{"formula": "Li3CaHf8Zr4N16", "sg": "No. 139", "xc": "r²SCAN, for the best-conducting or the mean polarisation", "E_pl of the lowest plasmon mode (best-conducting or average polarization) [eV]": 1.87}
{"formula": "24R-carborundum", "xc": "GFN1-xTB (tight binding)", "average electron effective mass [m₀]": 0.60, "observed": "SiC (phase not stated): electron mass = 0.6 m_e (mean value)"}
{"formula": "D022 VPt3", "sg": "No. 139", "xc": "RPBE", "heat of formation [eV/atom]": -0.46, "observed": "formation enthalpy = -110 kJ/mol, or -0.284 eV/atom (direct synthesis calorimetry at 1473 K)"}
{"formula": "CrN6H18I7", "sg": "No. 12", "xc": "r²SCAN+U+rVV10", "magnetic moment at the Cr site [μB]": 2.55}